First-principles data

## CuZnGa (space group F-43m)
r2SCAN meta-GGA results
real relative permittivity (n² − k²) at 633 nm: -18
imaginary part of the dielectric function at 633 nm: 8.6

## K2NaLiSe2 (space group Ibam)
r²SCAN+rVV10 shifted to the HSE06 gap results
refractive index in the long-wavelength limit: 1.95
high-frequency relative permittivity: 3.79
real refractive index (589 nm): 2.03
Δn(λ → ∞): 0.021
refractive-index anisotropy at 589 nm: 0.025
ν_d: 15

## NbFeGe (space group Pnma)
r2SCAN meta-GGA results
unscreened plasma frequency: 2.25 eV
v_F,rms: 2.45 ×10⁵ m/s
ρ_0λ product: 25.8 ×10⁻¹⁶ Ω m²
minimum unscreened plasma frequency: 2.13 eV
maximum plasma frequency: 2.36 eV
ρ_0λ along the best axis: 24.4 ×10⁻¹⁶ Ω m²

## LiEu2IrO6 (space group P21/c)
r2SCAN meta-GGA results
V_zz(Li): -0.06 ×10²¹ V/m²
asymmetry parameter of the electric field gradient at Li: 0.37
absolute value of eQV_zz/h at the lithium nucleus: 0.057 MHz
highest NQR transition frequency for Li: 0.029 MHz

## HfZrPt2AlBi (space group I-4), +1% uniaxial deformation along [001]
r2SCAN meta-GGA results
electron effective mass: 0.69 m₀

## PtSn5Se4 (space group I4/mmm)
r²SCAN+rVV10 results
volume per atom: 24.8 Å^3/atom

## Sm6O6TeS2 (space group P-31m)
SevenNet-0 (machine-learned potential) results
formation energy: -3.03 eV atom⁻¹

## La2Mn2Ge2N (space group C2/m)
r2SCAN meta-GGA results
number of electrons in occupied 5d states per La atom: 2.0
centroid of the occupied La 5d PDOS (E_F = 0): -2.67 eV
number of electrons in occupied 4f states per La atom: 0.2
centroid of the occupied La 4f PDOS (E_F = 0): -1.88 eV
number of electrons in occupied 3d states per Mn atom: 5.5
centroid of the occupied Mn 3d PDOS (E_F = 0): -3.01 eV

## monoclinic lithium sulfate
DD-r²SCANH results
bandgap difference (lowest direct − fundamental, DD-r2SCANH): 0.03 eV

## HoSF (space group P4/nmm)
r2SCAN meta-GGA results
elastic constant C11: 203 GPa
elastic constant C12: 82.2 GPa
elastic constant C13: 82.3 GPa
elastic constant C33: 186 GPa
elastic constant C44: 63.8 GPa
elastic constant C66: 86.8 GPa

## Li2MgZnN2 (space group R3m)
DFT (PBEsol) results
elastic-constant Debye temperature T_D: 743.3 K

## lanthanum dysprosium oxide (LaDyO3) (space group Pnma)
HSE06 hybrid DFT results
remark: 4f levels left out
calculated minimum vertical gap between the valence and conduction bands: 6.30 eV

## Cu2CdGeTeSe3 (space group Cm), fluorine-for-selenium substitution (F_Se), site at 0.89 0 0.75, multiplicity 2, Wyckoff letter a
DD-RSH-CAM results
E(+/−) - E_VBM: 0.78 eV
E_CBM - E(+/−): 0.28 eV

## Ni12CuZn3 (space group P4/mmm)
r2SCAN meta-GGA results
μ_0M: 0.40 T
spin polarisation P(E_F): -46 %

## orthorhombic silver indium sulfide
r2SCAN meta-GGA results
incompressibility: 58 GPa
observed: AgInS2 (chalcopyrite, I-42d): bulk modulus 54.1 GPa

## KYSSe (space group R3m)
DFT (PBEsol) results
incompressibility: 43 GPa

## amorphous In–Ga–Zn–O (14.3 at.% In, 14.3 at.% Ga, 14.3 at.% Zn and 57.1 at.% O), barium-for-indium substitution (Ba_In)
HSE06 hybrid DFT results
remark: this method failed its lab check; a learned potential made the glass
σ of ε(0/-1) − E_VBM over sites: 0.43 eV

## tungsten oxytetrabromide (WOBr4) (space group I4), evaluated at temperature T = 300 K
r²SCAN+rVV10 results
median speed of the phonons responsible for heat conduction along the easiest heat-flow direction: 2.9 km s⁻¹
median τ of heat-carrying phonons along the κ_max direction: 4.8 ps

## CrNiP (space group Pnma), (101)-oriented surface
r2SCAN meta-GGA results
surface energy: 1.68 J/m²

## In2AlNAs2 (space group P3m1), (11-20)-oriented surface, 5.9 Å thick
SG4 results
surface ionisation energy: 4.79 eV

## huntite CaMg3(CO3)4, lithium-for-magnesium substitution (Li_Mg), in the growth regime where the defect forms most readily
r²SCAN with HSE06 band edges results
formation energy at the VBM for charge state 0: 0.97 eV
formation energy at the VBM for charge state -1: 2.98 eV

## Y6IrO12 (space group R-3)
r2SCAN meta-GGA results
E above hull: 0.0 meV atom⁻¹
cohesive energy E_c: 6.73 eV atom⁻¹
density ρ: 5.95 g/cc
energy of formation including the spin-orbit interaction: -3.263 eV atom⁻¹

## 2H-molybdenum diselenide
r²SCAN+rVV10 results
electron eff. mass (ab plane): 0.65 m₀
electron effective mass along [001]: 0.57 m₀
observed: MoSe2 (P63/mmc): electron mass 0.8 m_e (monolayer)

## Fe3NiPd12 (space group P4/mmm)
r2SCAN meta-GGA results
V_zz(Ni): 6.40 ×10²¹ V/m²
asymmetry parameter of the electric field gradient at Ni: 0.00
absolute value of eQV_zz/h at the nickel nucleus: 25.1 MHz
highest NQR transition frequency for Ni: 12.5 MHz

## NaZnCrO4 (space group I-4)
r²SCAN+U shifted to the HSE06 gap results
calculated absorption onset energy minus bandgap: 0.27 eV
direct optical absorption onset E_onset at 10 μm⁻¹: 3.99 eV
linear absorption coefficient (direct transitions, 589 nm): 0.00 per μm
ideal PCE at 0.5 μm absorber thickness (direct transitions only): 6.4 %

## ZnCu6Si (space group P-6m2)
AM05 results
volume per atom: 11.6 Å^3/atom

## SrLaB12 (space group P4/mmm)
r2SCAN meta-GGA results
V_zz(Sr): 0.11 ×10²¹ V/m²
asymmetry parameter of the electric field gradient at Sr: 0.00
absolute value of eQV_zz/h at the strontium nucleus: 0.803 MHz
highest NQR transition frequency for Sr: 0.134 MHz
V_zz(La): 0.15 ×10²¹ V/m²
asymmetry parameter of the electric field gradient at La: 0.00

## magnesium sesquicarbide (Mg2C3) (space group C2/m), (100) in-plane biaxial strain of -1.5%
PET-MAD-S 1.6 (machine-learned potential) results
lowest Γ-point phonon frequency excluding acoustic modes (imaginary reported as negative): 231.8 cm^-1

## C8H2Mn2O6 (space group R-3)
r²SCAN+rVV10 results
V_zz(Mn): 8.29 ×10²¹ V/m²
asymmetry parameter of the electric field gradient at Mn: 0.25
absolute value of eQV_zz/h at the manganese nucleus: 66.1 MHz
highest NQR transition frequency for Mn: 19.6 MHz
V_zz(H): 2.87 ×10²¹ V/m²
asymmetry parameter of the electric field gradient at H: 0.06

## MgZrBi (space group P4/nmm)
r2SCAN meta-GGA results
ħω_p,a: 3.5 eV
ħω_p,c: 0.62 eV

## pyrite-type platinum dioxide
r2SCAN meta-GGA results
calculated bandgap energy: 0.08 eV
observed: PtO2 (P-3m1): band gap 1.3 eV (film, optical)

## RhAsSe (space group P213), external pressure of 5 GPa
DFT (PBEsol) results
lowest Γ-point phonon frequency excluding acoustic modes (imaginary reported as negative): 125.5 cm^-1
mean high-frequency relative permittivity: 20.38
long-wavelength index of refraction (isotropic average): 4.515
optical anisotropy Δn (n_e − n_o): 0.000